With r²SCAN with HSE06 band edges, we obtain for Sb-site C (C$_{Sb}$) in PtTbSb (F-43m, #216) (optimal growth conditions for forming the defect) a formation energy with Fermi level in mid gap of 4.65 eV. Calculations on TiSr$_2$O$_3$F$_2$ (P4/nmm, #129) with r2SCAN yield a shear modulus of 44.3 GPa, a Young's modulus of 116 GPa, a Poisson ratio of 0.31, a density of 4.58 g/cm³, a hydrostatic bulk modulus of 97.5 GPa and a universal anisotropy index of 0.55. Calculations on Ni$_2$YB$_6$ (Immm, #71) with r2SCAN yield a nearest neighbours (B–B) of 1.69 Å, a nearest neighbours (Ni–B) of 2.05 Å and a nearest neighbours (Y–B) of 2.68 Å. Calculations on Ba2CuO2F (R-3m) with r2SCAN yield a rms displacement at 298 K (F, c) of 0.141 Å and a rms displacement at 298 K (F, perpendicular to c) of 0.180 Å. Calculations on tetragonal U$_3$Si with MS-B86bl yield a density of states within about 0.2 eV of the Fermi level of 2.148 states/eV per atom. When AlScMgO4 (rhombohedral YbFe2O4-type layered, R-3m) is measured, the bulk modulus is 143 GPa (300 K, high-pressure synchrotron powder XRD). With r2SCAN, we obtain for AlScMgO$_4$ (R3m, #160) a shear modulus of 80.9 GPa, a Young's modulus of 211 GPa, a Poisson ratio of 0.30, a density of 3.54 g/cm³, a hydrostatic bulk modulus of 180 GPa and a universal anisotropy index of 0.06. With HSE06, we obtain for Ru$_3$PuC (Pm-3m, #221) a density of states within about 0.4 eV of the Fermi level of 0.320 states/eV per atom, a spin polarisation near the Fermi level of 11.13 % and a largest spin moment on one atom of 4.200 μB. Calculations on a Se-on-Te antisite (Se$_{Te}$) in Ge$_2$TeSe (R3m, #160) with r²SCAN+rVV10 with HSE06 band edges yield a transition level above valence band (0/-2) of 0.27 eV and a transition level below conduction band (0/-2) of 0.18 eV. With HSE06, we obtain for a chalcopyrite ZnSnSb$_2$(110)/zinc-blende ZnTe(110) heterostructure (remark: not checked against measurements) a valence offset (film less substrate) of 0.84 eV and a conduction offset (film less substrate) of -0.84 eV. With r2SCAN, we obtain for Zn$_2$CdBeS$_4$ (R3m, #160) (-1.5% equibiaxial strain in (0001)) an energy relative to the unstrained cell of 3.892 meV/atom and a mean in-plane stress, positive in tension of -2.166 GPa. Calculations on C$_8$H$_{16}$Cl$_2$N$_4$O$_2$ (P2$_1$, #4) with HSE06 yield a calculated band gap of 4.79 eV. Calculations on Zn$_8$PdSc$_3$ (R3m, #160) with r2SCAN yield a mean Bader charge (Sc) of 1.48 e, a mean Bader charge (Pd) of -0.76 e and a mean Bader charge (Zn) of -0.46 e. With r²SCAN+U, we obtain for Fe$_3$CoBi$_4$O$_{12}$ (P1, #1) an elastic constant (C44) of 36.8 GPa, an elastic constant (C55) of 38.8 GPa, an elastic constant (C66) of 56.4 GPa, an elastic constant (C14) of 11.7 GPa, an elastic constant (C15) of 11.7 GPa and an elastic constant (C16) of 13.3 GPa. With PET-OMat-S (machine-learned potential), we obtain for PtNbSi (P6$_3$mc, #186) a lowest optical phonon at the zone centre (negative if imaginary) of 86.38 cm⁻¹. With r2SCAN, we obtain for NdPd2Si2 (I4/mmm) a resistivity times mean free path along worst axis of 14.8 ×10⁻¹⁶ Ω m². With HSE06, we obtain for C32H16Cl2GeN8 (P-1) a calculated least direct gap of 1.33 eV and a calculated band gap with spin-orbit coupling of 1.30 eV. Calculations on AlAgO$_2$ (P6$_3$/mmc, #194) (+3.6% [11-20]/[1-100] shear strain) with GLLB-SC (remark: doubtful) yield a hole mass (harmonic mean over directions) of 2.738 m_e. With HSE06, we obtain for the (110) surface of ScAg4 (I4/m) (4.6 Å film) (remark: doubtful: it includes the strain energy of another functional's geometry) a surface energy of 1.09 J/m². With r²SCAN+rVV10, we obtain for SnZrSe$_3$ (Pnma, #62) an elastic constant (C44) of 13.4 GPa, an elastic constant (C55) of 16.3 GPa and an elastic constant (C66) of 27.4 GPa. Calculations on CsAsSe$_3$ (P2$_1$, #4) with r²SCAN with spin–orbit coupling yield a r2SCAN gap with the coupling of 1.52 eV. With r2SCAN, we obtain for CuCaBaGe$_2$Si (Fmmm, #69) a field gradient Vzz (Ba) of 2.98 ×10²¹ V/m², a field gradient's asymmetry (Ba) of 0.45, a quadrupole coupling size (Ba) of 17.0 MHz, a highest NQR line (Ba) of 8.78 MHz, a field gradient Vzz (Ca) of -0.38 ×10²¹ V/m² and a field gradient's asymmetry (Ca) of 0.27. Calculations on CF$_4$ (C2/c, #15) (P = 8 GPa) with HISS yield a calculated smallest direct gap of 14.71 eV. Calculations on holes in Li5NbO5 (C2/m) with r²SCAN with spin–orbit coupling yield a highest power factor over relaxation time (300 K) of 30 ×10¹⁰ W/(m K² s), a highest power factor over relaxation time (600 K) of 54 ×10¹⁰ W/(m K² s) and a highest power factor over relaxation time (900 K) of 63 ×10¹⁰ W/(m K² s). Calculations on rock-salt InP (under uniaxial strain of -0.75% in the [111] direction) with M06-SX yield a density of states within about 0.2 eV of the Fermi level of 0.376 states/eV per atom, a mean Fermi velocity of 8.564 10⁵ m/s, an energy relative to the unstrained cell of 0.543 meV/atom and a uniaxial stress, positive in tension of -0.771 GPa.